We ran r2SCAN+U on Ti2TcO6 (P42/mnm, tetragonal) and found that its largest atomic moment is 1.66 μB, its magnetisation is 0.00 T and its lead of parallel spins over the best other order is -18.6 meV per magnetic atom.

We ran r2SCAN on MoPO4·H2O (C2/c, monoclinic) and found that its largest atomic moment is 1.66 μB, its magnetisation is 0.00 T and its lead of parallel spins over the best other order is -5 meV per magnetic atom.

We ran r2SCAN on Mo2FeAl4B2 (Pmmn, orthorhombic) and found that its largest atomic moment is 1.21 μB, its magnetisation is 0.00 T, its size of the spin polarisation at Fermi level is 0.00 % and its lead of parallel spins over the best other order is -58 meV per magnetic atom.

We ran r2SCAN on MgFe7Co24 (Pm-3m, cubic) and found that its largest atomic moment is 2.94 μB, its magnetisation is 2.00 T, its size of the spin polarisation at Fermi level is 53 % and its lead of parallel spins over the best other order is 56 meV per magnetic atom.

We ran r2SCAN on NaCu3S8 (R-3, rhombohedral) (remark: the magnetic order is undecided) and found that its largest atomic moment is 0.06 μB, its magnetisation is 0.03 T, its size of the spin polarisation at Fermi level is 12 % and its lead of parallel spins over the best other order is 0.0 meV per magnetic atom.

We ran r2SCAN on Ni2AlZr2N5 (Pc, monoclinic) and found that its largest atomic moment is 1.47 μB, its magnetisation is 0.11 T and its lead of parallel spins over the best other order is -164 meV per magnetic atom.

We ran r2SCAN+U on NiAl3O5 (Pmmm, orthorhombic) and found that its largest atomic moment is 0.97 μB, its magnetisation is 0.00 T and its lead of parallel spins over the best other order is -7 meV per magnetic atom.

We ran r2SCAN on MgFeGa (I4/mmm) and found that its largest atomic moment is 2.78 μB, its magnetisation is 0.61 T, its size of the spin polarisation at Fermi level is 21 % and its lead of parallel spins over the best other order is 13 meV per magnetic atom.

When BaNi2Fe2N4 (Cmmm, orthorhombic) is calculated with r2SCAN, the largest atomic moment is 1.97 μB, the magnetisation is 0.00 T, the size of the spin polarisation at Fermi level is 0.00 % and the lead of parallel spins over the best other order is -141 meV per magnetic atom.

We ran r2SCAN on SrCrSnAs2 (Pbcm, orthorhombic) and found that its largest atomic moment is 2.80 μB, its magnetisation is 0.00 T, its size of the spin polarisation at Fermi level is 0.00 % and its lead of parallel spins over the best other order is -61 meV per magnetic atom.

When Cu3MoSe4 (P-43m, cubic) is calculated with r2SCAN, the largest atomic moment is 0.65 μB, the magnetisation is 0.07 T, the size of the spin polarisation at Fermi level is 100 % and the lead of parallel spins over the best other order is 10 meV per magnetic atom.

When BaMn2As2 (I4/mmm) is calculated with r2SCAN, the largest atomic moment is 3.94 μB, the magnetisation is 0.00 T and the lead of parallel spins over the best other order is -439 meV per magnetic atom. As measured, BaMn2As2 (I4/mmm) has an ordered moment of 3.88 μB (tetragonal ThCr2Si2-type, for Mn, 10 K, neutron powder diffraction).

We ran r2SCAN on Sc3FeC4 (Immm, orthorhombic) and found that its largest atomic moment is 2.26 μB, its magnetisation is 0.06 T, its size of the spin polarisation at Fermi level is 4 % and its lead of parallel spins over the best other order is -42 meV per magnetic atom.

When LaNiO3 (R-3, rhombohedral) is calculated with HSE06 (remark: the magnetic order is undecided), the largest atomic moment is 1.61 μB and the magnetisation is 0.00 T.

We ran r2SCAN on W4MnSi2 (Ima2, orthorhombic) and found that its largest atomic moment is 2.60 μB, its magnetisation is 0.03 T, its size of the spin polarisation at Fermi level is 20 % and its lead of parallel spins over the best other order is -118 meV per magnetic atom.

We ran HSE06 on perovskite LuCrO3 and found that its largest atomic moment is 2.41 μB, its magnetisation is 0.00 T and its lead of parallel spins over the best other order is -22 meV per magnetic atom. Experiment gives it an ordered moment of 2.76 μB (orthorhombic perovskite (GdFeO3 type), for Cr, 1.5 K, neutron powder diffraction).